Crystal & Space group & Case & Method & Remark & net magnetization [μB per atom] & experiment \\
\hline
Sr3Pd2 & P-3m1, no. 164 & - & r²SCAN & - & 0.0 & - \\
InOI & Pmmn, no. 59 & - & HSE06+D3 & - & 0.0 & - \\
Ba6N2Po3 & R-3c, no. 167 & - & r2SCAN+rVV10 & - & 0.0 & - \\
LiRh2Sb & P6_3/mmc, no. 194 & - & r²SCAN & the magnetic order is undecided & 0.2 & - \\
K4ZnSb2 & R-3m, no. 166 & - & r2SCAN+rVV10 & - & 0.0 & - \\
inverse Heusler Mn2RuGa & - & - & r²SCAN & - & 0.0 & Mn2RuGa (C1b, F-43m): saturation moment per atom = 0.1 μB (cubic film) \\
Cs2TeO4 & Pnma, no. 62 & - & r²SCAN & - & 0.0 & - \\
Pd3TlInS2 & R-3m, no. 166 & - & r²SCAN & - & 0.0 & - \\
Li2ZnTeS & P3m1 & - & r²SCAN & - & 0.0 & - \\
AgCd2AlTe4 & I-42m, no. 121 & - & r2SCAN+rVV10 & - & 0.0 & - \\
Tl8V2O9 & R-3m & - & r²SCAN & - & 0.0 & - \\
MoCoAgCu & I-4m2 & on the lattice of MoCoNiCu & GGA-PBEsol & - & 0.0 & - \\
CuSe & P4/nmm, no. 129 & - & r²SCAN & - & 0.0 & - \\
Ti3O4F2 & P4/mmm & - & GGA-PBEsol & - & 0.0 & - \\
FeF4 & P2_12_12, no. 18 & - & r2SCAN+U & - & 0.0 & - \\
NaSrBi6 & Fm-3m & - & r2SCAN+rVV10 & - & 0.0 & - \\
Rb2TiF6 & Fm-3m, no. 225 & - & HSE & - & 0.0 & - \\
LiFeAl2 & Fm-3m, no. 225 & - & r²SCAN & - & 0.0 & - \\
Cs4ZrTe3Se & R3c, no. 161 & - & r2SCAN+rVV10 & - & 0.0 & - \\
BaReF6 & R-3m, no. 166 & - & r²SCAN & - & 0.4 & - \\
TlC4N3 & R-3c & - & r²SCAN & - & 0.0 & - \\
CaIrSn & P-62m & - & r²SCAN & - & 0.0 & - \\
orthorhombic SrRuO3 & - & - & r²SCAN & - & 0.4 & saturation moment per atom = 0.32 μB (orthorhombic perovskite, single crystal, magnetization) \\
SiI2 & R-3, no. 148 & - & r2SCAN+D4 & - & 0.0 & - \\
Ba2CuUO6 & I4/m & - & r2SCAN+rVV10 & - & 0.0 & - \\
LuOBr & P4/nmm, no. 129 & - & rev-vdW-DF2 & - & 0.0 & - \\
Li2AgBiSe3 & P-1 & - & r2SCAN+rVV10 & - & 0.0 & - \\
RbCaO3(O2)2 & Pm, no. 6 & - & r²SCAN & the magnetic order is undecided & 0.1 & - \\
alpha-MoCl3 & C2/m & - & r²SCAN & - & 0.0 & - \\
SrRhSi & Pnma, no. 62 & - & r²SCAN & - & 0.0 & - \\
SrMn2As2 & P-3m1 & - & r²SCAN & - & 0.0 & - \\
Cs2Ag3InTe4 & P4_2/mcm, no. 132 & - & r2SCAN+rVV10 & - & 0.0 & - \\